Calculated properties

Task: estimate the hybrid DFT (HSE06) result for Rh6NiPt (space group Cmmm) (remark: doubtful).
Answer: volume 13.6 Å³ per atom

Task: estimate the DFT (r2SCAN) result for Sr₂Pt₃Ga₄Sn (space group P4̄m2, tetragonal).
Answer: volume 20.7 Å³ per atom

Task: estimate the r²SCAN+rVV10 result for C₁₄H₂₂N₈O₁₂ (space group P1̄, triclinic).
Answer: volume 8.9 Å³ per atom

Q: What does MACE-MPA-0 (machine-learned potential) give for Ta₂Mo₃C₂N₃ (space group P6̄m2, hexagonal)?
A: The volume is 10.5 Å³ per atom.

Q: What does r²SCAN+rVV10 give for AlB₄N₂P₃ (space group R3m, rhombohedral)?
A: The volume is 10.6 Å³ per atom.

Task: estimate the DFT (r2SCAN) result for MgPt₃Ga₃ (space group R3̄, rhombohedral).
Answer: volume 16.3 Å³ per atom

Task: estimate the DFT (r2SCAN) result for YAuO2 (space group P63/mmc).
Answer: volume 16.5 Å³ per atom

Q: What does DFT (LDA) give for Ga₂Al₃P₂Sb₃ (space group R3m, rhombohedral) (at 3 GPa)?
A: The volume is 23.6 Å³ per atom.

Q: What does DFT (r2SCAN) give for Sr₂LuBiO₆ (space group C2/m, monoclinic)?
A: The volume is 14.6 Å³ per atom.

Task: estimate the r²SCAN+rVV10 result for Zn₂In₂S₅ (space group R3m, rhombohedral).
Answer: volume 21.8 Å³ per atom
Experimentally, Zn2In2S5 (R3m) has a volume of 22.00 Å³/atom (diffraction).

Task: estimate the r²SCANh result for InCr₂W₂O₃F₉ (space group R32, rhombohedral).
Answer: volume 13.3 Å³ per atom

Task: estimate the DFT (r2SCAN) result for SrHoSi₄N₇ (space group P6₃mc, hexagonal).
Answer: volume 11.8 Å³ per atom

Q: What does r²SCAN+D3(BJ) give for K₃Lu₃SeS₅ (space group P31m, trigonal)?
A: The volume is 25.1 Å³ per atom.

Q: What does PET-OMat-S (machine-learned potential) give for Nb₂WCo₄Ag (space group Pmmm, orthorhombic)?
A: The volume is 13.8 Å³ per atom.

Q: What does r²SCAN+U give for Y2NpPuO8 (space group P-1)?
A: The volume is 12.7 Å³ per atom.

Q: What does DFT (r2SCAN) give for Tl5PbSi3 (space group I4/mmm)?
A: The volume is 26.2 Å³ per atom.